compound & space group & system & method & result & measured \\
\hline
orthorhombic NiPd$_{14}$Sb & Amm2, No. 38 & - & r²SCAN & magnetic moment 0.2 Bohr magnetons per atom & - \\
tetragonal GeO$_{2}$ (100)/trigonal SrZn$_{2}$As$_{2}$ (0001) & - & - & r2SCAN+rVV10 & separation work 0.40 J m⁻²; shortest interatomic distance across the interface 2.28 angstrom; dipole potential step across the interface 0.88 eV & - \\
Ag2CuGeS4 & Pmn21 & - & r²SCAN & 4d-projected local density of states at the Fermi level per eV per silver atom 0.40; 3d-projected local density of states at the Fermi level per eV per copper atom 1.04; 4s-projected local density of states at the Fermi level per eV per germanium atom 0.003; 4p-projected local density of states at the Fermi level per eV per germanium atom 0.045; 3p-projected local density of states at the Fermi level per eV per sulfur atom 0.80 & - \\
SrCu2O4 & I41/a & at 300 K & r²SCAN & lattice thermal conductivity 14 W/m·K; κ$_{L}$ (isotopically pure) 15 W/m·K; phonon thermal conductivity for a grain size of 100 nm 8.2 W/m·K; thermal diffusivity α (lattice only) 5.5 mm²/s; heat capacity at constant volume (C$_{v}$) 2.65 MJ/(m³ K); specific-heat-weighted anharmonic phonon linewidth in percent of frequency 1.2 & - \\
cubic NiGaCr$_{4}$S$_{8}$ & F$\bar{4}$3m, No. 216 & temperature: 300 K & r²SCAN & phonon frequency at which cumulative κ$_{lat}$ reaches 50% of the total 64 cm⁻¹; phonon frequency at which cumulative κ$_{lat}$ reaches 90% of the total 153 cm⁻¹ & - \\
half-Heusler ZrPdGe & - & - & r²SCAN & volume 19 A^3/atom & - \\
orthorhombic EuAlB$_{3}$O$_{7}$ & Cmme, No. 67 & - & r²SCAN & saturation magnetization 0.77 T & - \\
AgInTe2 & I-42d & +1% biaxial strain in the (100) plane & HSEsol & calculated band gap 0.9 eV & unstrained AgInTe2 (I-42d): band gap = 1.0 eV (bulk) \\
GdLu3S6 & P21/m & at 600 K & r²SCAN & lattice thermal conductivity along the a axis within a single 100 nm grain 0.96 W/m·K; b-axis lattice thermal conductivity of a single 100 nm grain 1.8 W/m·K; intragrain lattice thermal conductivity along c for a grain size of 100 nm 1.2 W/m·K & - \\
Rh3Zn2Sn & P4/mmm & - & r²SCAN & single-crystal elastic constant C11 266 GPa; single-crystal elastic constant C12 158 GPa; single-crystal elastic constant C13 138 GPa; single-crystal elastic constant C33 288 GPa; single-crystal elastic constant C44 88.9 GPa; single-crystal elastic constant C66 97.6 GPa & - \\
cubic TiRe & Pm$\bar{3}$m, No. 221 & - & r²SCAN & 3d-projected local density of states at the Fermi level per eV per titanium atom 0.53; 5d-projected local density of states at the Fermi level per eV per rhenium atom 0.59 & - \\
tetragonal FePt (001)/tetragonal AlGaAs$_{2}$ (112) [zincblende (110)] & - & - & r2SCAN+rVV10 & shortest interatomic distance across the interface 2.39 angstrom; dipole potential step across the interface -0.05 eV & - \\
Ca2Ge & Pnma & start: r²SCAN, carriers: holes & G0W0@r2SCAN, with spin-orbit coupling where it matters, at 300 K & p-type DOS effective mass m$_{d}$* at the G₀W₀ level 0.77 m₀ & - \\
hexagonal Zr$_{5}$SnSb$_{3}$ & P6$_{3}$/mcm, No. 193 & - & r²SCAN & real permittivity ε′ at 633 nm -0.20; Im(ε) at 633 nm 18 & - \\
ZnMoO4 & P2/c & - & r²SCAN & volume 11 A^3/atom & ZnMoO4 (P-1): volume = 14.27 Å³/atom (diffraction) \\
orthorhombic KClO$_{3}$ & Pnma, No. 62 & - & r²SCAN & m$_{e}$* 3.30 m₀ & - \\